Computed values

## BaAs2 [Pc]
r²SCAN+rVV10 results
elastic constant (C46): 2.7 GPa

## Pt3Se2 [R32]
MACE-MPA-0 (machine-learned potential) results
remark: without LO-TO splitting
highest zone-center phonon: 155 cm⁻¹

## Rh2RuO6 [P42/mnm, #136], double counting: following, bands: pbesol, kelvin: 600
PBEsol+DMFT at 600 K results
magnetic ions' share of the states at the poorer edge of the gap by DMFT, taken as 0 if there is no gap or a wide band sets it: 0.00 %

## Tl2Mn2VSe4 [C2/m, #12]
r²SCAN shifted to the HSE06 gap results
refractive index at 589 nm (along b): 3.10
refractive index at 589 nm (at 10° from c): 3.13
refractive index at 589 nm (at 27° from a): 3.15

## KInNbCl6 [P-31c]
r²SCAN+rVV10 results
energy above hull: 106 meV/atom
cohesive energy: 3.64 eV/atom
density: 2.84 g/cm³

## Ba4HfIr3O12 [R-3m, #166]
DFT-r2SCAN results
mean Bader charge (Ba): 1.62 e
mean Bader charge (Hf): 2.65 e
mean Bader charge (Ir): 1.66 e
mean Bader charge (O): -1.18 e

## BaCuCrS3 [P21/m]
DFT-r2SCAN results
nearest neighbours (Cu–S): 2.30 Å
nearest neighbours (Cr–S): 2.40 Å
nearest neighbours (Ba–S): 3.13 Å

## Ru2Al3 [I4/mmm, #139]
DFT-r2SCAN results
field gradient Vzz (Ru): -1.72 ×10²¹ V/m²
field gradient's asymmetry (Ru): 0.00
quadrupole coupling size (Ru): 19.2 MHz
highest NQR line (Ru): 5.75 MHz

## MnP5O15 [P21/m, #11]
r²SCAN+U+rVV10 results
magnetic moment: 0.19 μB per atom

## Ti on CdS(000-1)
r²SCAN with HSE06 band edges results
remark: this method failed a lab check: a barrier's change between two contacts on one III–V crystal; this method failed a lab check: a barrier's change between two nitrides or other such compounds on Si or Ge
electron barrier: 0.16 eV
hole barrier: 2.00 eV
experiment: Ti on CdS: Schottky barrier for electrons 0.84 eV (300 K, n-type, highest reported value)

## Li5Zn2GaN4 [I-4, #82], nitrogen vacancy (V_N)
the study of a defect in HSE06 (with r²SCAN's lattice and size correction) results
defect's donor level by HSE06, below the conduction-band bottom: 0.14 eV
distance of the anion vacancy's deepest level from a band edge, by HSE06: 0.40 eV

## Si3CO8 [P1, #1]
N12 results
mean electronic relative permittivity: 2.208
long-wavelength refractive index (mean over directions): 1.486

## Ta3C [R-3m, #166]
DFT-r2SCAN results
shear modulus: 52.7 GPa
Young's modulus: 147 GPa
Poisson ratio: 0.40
density: 15.3 g/cm³
hydrostatic bulk modulus: 243 GPa
universal anisotropy index: 61

## Ba2GaGe3 [Fmmm, #69]
DFT-r2SCAN results
nearest neighbours (Ga–Ge): 2.48 Å
nearest neighbours (Ba–Ge): 3.52 Å

## GeF2 [Pnma, #62]
r²SCAN+rVV10 results
remark: has imaginary modes
most imaginary phonon frequency: -58 cm-1
highest phonon frequency: 618 cm-1
highest longitudinal phonon frequency at gamma: 618 cm-1

## Y3Pd2Zn9 [Immm, #71]
DFT-r2SCAN results
elastic constant (C44): 31.3 GPa
elastic constant (C55): 49.9 GPa
elastic constant (C66): 51.2 GPa

## CaCrO3 [Pnma, #62]
HSE06, on the structure from r²SCAN results
electronic permittivity: 6.46

## AgAlSiS4 [I-4], at 600 K
DFT-r2SCAN results
lattice thermal conductivity within one 100 nm grain (a): 0.94 W/(m K)
lattice thermal conductivity within one 100 nm grain (b): 0.94 W/(m K)
lattice thermal conductivity within one 100 nm grain (c): 1.0 W/(m K)

## Ti2FeRh [P4/mmm]
DFT-r2SCAN results
magnetic moment: 0.17 μB per atom

## SrPd2Ga3 [Cmcm, #63]
DFT-r2SCAN results
nearest neighbours (Pd–Ga): 2.51 Å
nearest neighbours (Ga–Ga): 2.56 Å
nearest neighbours (Sr–Ga): 3.25 Å

## Ho2Cu2In [P4/mbm, #127]
DFT-r2SCAN results
highest phonon frequency: 186 cm-1
mean phonon frequency: 109 cm-1
Debye temperature of the mean phonon frequency: 209 K
widest phonon gap: 25 cm-1
zero point energy: 20.2 meV/atom
isochoric specific heat at 298 K: 0.213 J/(g K)

## Ag4Zn3Al2 [P-1, #2]
DFT-r2SCAN results
bulk modulus: 105 GPa

## aluminum(111)/AlGaN2(100) [wurtzite (11-20)] interface
r²SCAN+rVV10 results
shortest distance across: 1.92 Å
interface dipole: -0.137 eV

## SbO2F [Cc, #9], substitutional silicon impurity at the antimony site (Si_Sb)
DFT-HSE06 results
transition level above valence band (+1/-1): 1.26 eV
transition level below conduction band (+1/-1): 1.97 eV

## LaNbO4 [I41/a, #88]
DFT-HSE06 results
calculated smallest direct gap: 5.940 eV
experiment: LaNbO4 (monoclinic fergusonite, C2/c): band gap 4.35 eV (powder, UV-vis diffuse reflectance)

## Pb3P6O6N8 [P-3]
DFT-r2SCAN results
field gradient Vzz (P): 4.39 ×10²¹ V/m²
field gradient's asymmetry (P): 0.22
field gradient Vzz (O): 7.87 ×10²¹ V/m²
field gradient's asymmetry (O): 0.23
quadrupole coupling size (O): 4.87 MHz
highest NQR line (O): 1.45 MHz

## La2ScPd3Ge4 [P-4m2, #115]
DFT-r2SCAN results
resistivity times mean free path along worst axis: 74.0 ×10⁻¹⁶ Ω m²

## TaPt3 [Pm-3m, #221]
EAM (force field) results
lowest optical phonon at the zone centre (negative if imaginary): 85.90 cm⁻¹

## GeTe2 [C2/c, #15], (001) surface, d_slab = 17.2 Å
HSE12s results
calculated band gap: 0.90 eV
experiment: GeTe2 (phase not stated): optical gap 0.84 eV (film, annealed at 80 °C, partly crystallised, Tauc plot)

## Y2Ir5AlB2 [P4/mbm, #127]
DFT-r2SCAN results
states at Fermi level with spin-orbit coupling: 0.17 per eV per atom
cohesive energy with spin-orbit coupling: 6.46 eV/atom

## ScNi5 [F-43m, #216]
DFT-r2SCAN results
interband ε2 (3 eV): 13
interband ε2 (5 eV): 8.3

## Cs2NaInH6 [Fm-3m, #225]
DFT-r2SCAN results
field gradient Vzz (Cs): 0.00 ×10²¹ V/m²
field gradient Vzz (Na): 0.00 ×10²¹ V/m²
field gradient Vzz (In): 0.00 ×10²¹ V/m²
field gradient Vzz (H): 0.40 ×10²¹ V/m²
field gradient's asymmetry (H): 0.00
quadrupole coupling size (H): 0.028 MHz